Crystal & Symmetry & System & Method & Remark & Result & expt. \\
\hline
Ga$_{7}$AlP$_{8}$ & F$\bar{4}$3m & p-type transport & PBEsol on HSE06 bands with spin–orbit coupling & The power factor isn't converged with the carriers' mesh of wavevectors & energy of the highest-frequency phonon mode 56 meV & - \\
wurtz-stannite Cu$_{2}$CdSiS$_{4}$ & - & - & DFT-r2SCAN & - & largest component of the Pockels tensor 1.44 pm/V; largest EO figure of merit n³r 26.5 pm/V; largest n³r divided by the dielectric constant along the field 2.81 pm/V & - \\
TaSn$_{3}$S$_{8}$ & P2/m & Se atom occupying a S lattice site (site 1 of 4), 1-in-16 replacement & HSE12s & - & DOS near E$_{F}$ (about ±0.4 eV) 0.145 states/eV per atom & - \\
Hf3AuC2 & P63/mmc & - & DFT-r2SCAN & - & abs. cross section per particle volume (small sphere in water, 400–700 nm) 18 μm²/μm³; abs. cross section per particle volume (small sphere in water, 700–1350 nm) 6.0 μm²/μm³ & - \\
KAgAl$_{2}$Br$_{8}$ & P$\bar{3}$ & - & r2SCAN+rVV10 & - & E above hull 6 meV/atom; E$_{coh}$ 3.22 eV atom⁻¹; mass per unit volume 3.79 g/cc & - \\
SrPb$_{4}$Se$_{2}$S$_{3}$ & Immm & - & GAM & - & E$_{f}$ -0.7 eV atom⁻¹ & - \\
tetragonal PrVO$_{4}$ & I4$_{1}$/amd & - & Boltzmann equation in the hybrid HSE06 & - & coherence fraction κ$_{C}$/κ$_{L}$ at 300 K (HSE06, BTE) 3.34 %; ratio of maximum to minimum directional lattice thermal conductivity at 300 K from the Boltzmann transport equation with HSE06 1.33; LTC in the most thermally resistive direction at 300 K from the phonon Boltzmann equation at the HSE06 level 7.88 W/mK; mean relative phonon linewidth at 300 K (HSE06) 1.8 %; HSE06 lattice thermal conductivity κ$_{lat}$ at 300 K, averaged over x, y and z 8.76 W/mK & - \\
Sr$_{2}$ZrO$_{4}$ & Pbam & Tb atom occupying a Sr lattice site, growth conditions most conducive to defect formation & r2SCAN with HSE06 band edges & further charges may be stable & defect formation energy at mid-gap -1.46 eV & - \\
CdSbS$_{2}$Cl & Pnma & self-trapped electron polaron & DFT-r2SCAN & no self-trapped carrier was found & self-trapping energy E$_{ST}$ 0.00 eV & - \\
BaZnCm$_{2}$S$_{5}$ & I4/mcm & - & DFT-r2SCAN & - & CBM effective mass 0.64 mₑ & - \\
C$_{19}$H$_{11}$Cl$_{2}$MnN$_{3}$ & P$\bar{1}$ & - & r2SCAN+rVV10 & - & E above hull 183 meV/atom; E$_{coh}$ 5.47 eV atom⁻¹; mass per unit volume 1.72 g/cc & - \\
HgTe6 & C2 & - & r2SCAN+rVV10 & - & mass per unit volume 6.84 g/cc; E$_{compound}$ − E$_{competing}$ phases 3 meV/atom; E$_{coh}$ 2.27 eV atom⁻¹ & - \\
Mg$_{3}$TeO$_{6}$ & R$\bar{3}$ & - & DFT-HSE06 & - & E$_{f}$ -2.2 eV atom⁻¹ & - \\
Cr$_{3}$Ir & Pm$\bar{3}$n & - & rev-vdW-DF2 & - & mean atomic volume 12 Å^3/atom & volume 12.85 Å³/atom (diffraction) \\
Sr2MgGe2N2 & P21/m & (011) surface & DFT-r2SCAN & - & work function Φ 3.0 eV & - \\
AgZnAsS$_{3}$ & Cc & - & DFT-r2SCAN & - & hydrostatic bulk modulus 45.3 GPa & - \\